{"formula": "niobium carbide", "sg": "P63/mmc", "xc": "PBEsol", "electronic density of states near the Fermi level (within about 0.2 eV) [states/eV per atom]": 0.482, "G_VRH [GPa]": 144.8, "Hill Young's modulus E_H [GPa]": 376.7, "elastic stiffness c11 [GPa]": 562.5, "elastic stiffness c12 [GPa]": 175.9, "elastic stiffness c13 [GPa]": 200.8, "experiment": "NbC (B1, Fm-3m): shear modulus = 188 GPa (300 K); NbC (Fm-3m): Young's modulus = 455 GPa (nanoindentation)"}
{"formula": "LiPtAl2", "sg": "Fm-3m", "xc": "PBEsol", "electronic density of states near the Fermi level (within about 0.2 eV) [states/eV per atom]": 0.240, "average band velocity magnitude at E_F [10⁵ m/s]": 10.01, "G_VRH [GPa]": 68.64, "Hill Young's modulus E_H [GPa]": 176.0, "elastic stiffness c11 [GPa]": 178.0, "elastic stiffness c12 [GPa]": 112.6}
{"formula": "ordered Ta0.5Nb0.5", "sg": "P4/nmm", "xc": "r2SCAN", "electronic density of states near the Fermi level (within about 0.2 eV) [states/eV per atom]": 1.314, "average band velocity magnitude at E_F [10⁵ m/s]": 5.347, "G_VRH [GPa]": 45.52, "Hill Young's modulus E_H [GPa]": 126.4, "elastic stiffness c11 [GPa]": 263.5, "elastic stiffness c12 [GPa]": 154.2}
{"formula": "Ge2P2Te", "case": "sheet, two layers, turned 180°, P over a deeper P", "xc": "PBE+D3", "electronic density of states near the Fermi level (within about 0.2 eV) [states/eV per atom]": 0.381}
{"formula": "NiCu", "sg": "P-6m2", "xc": "PBEsol", "remark": "doubtful", "electronic density of states near the Fermi level (within about 0.2 eV) [states/eV per atom]": 0.824, "degree of spin polarisation around E_F [%]": -23.41}
{"formula": "ZrCrN2", "sg": "P4/mmm", "case": "on the lattice of ZrTiN2", "xc": "PW91", "electronic density of states near the Fermi level (within about 0.2 eV) [states/eV per atom]": 0.356, "average band velocity magnitude at E_F [10⁵ m/s]": 5.740, "degree of spin polarisation around E_F [%]": 19.49, "max. atomic spin moment m_s [Bohr magnetons]": 2.617}
{"formula": "Sn2O", "sg": "P-3m1", "xc": "PBE", "electronic density of states near the Fermi level (within about 0.2 eV) [states/eV per atom]": 0.428, "average band velocity magnitude at E_F [10⁵ m/s]": 9.202}
{"formula": "B2 PdCu", "sg": "Pm-3m", "xc": "r2SCAN", "remark": "doubtful", "electronic density of states near the Fermi level (within about 0.2 eV) [states/eV per atom]": 0.574}
{"formula": "B33 nitinol", "xc": "PBE", "electronic density of states near the Fermi level (within about 0.2 eV) [states/eV per atom]": 0.656, "average band velocity magnitude at E_F [10⁵ m/s]": 2.136}
{"formula": "ZrNbMo2", "sg": "Fm-3m", "xc": "PBE", "remark": "doubtful", "electronic density of states near the Fermi level (within about 0.2 eV) [states/eV per atom]": 1.052}
{"formula": "diniobium nitride", "sg": "P-31m", "case": "on the lattice of V2N", "xc": "optB88-vdW", "electronic density of states near the Fermi level (within about 0.2 eV) [states/eV per atom]": 0.300}
{"formula": "Ba3Al2Si2", "sg": "Immm", "xc": "SCAN", "electronic density of states near the Fermi level (within about 0.2 eV) [states/eV per atom]": 0.409}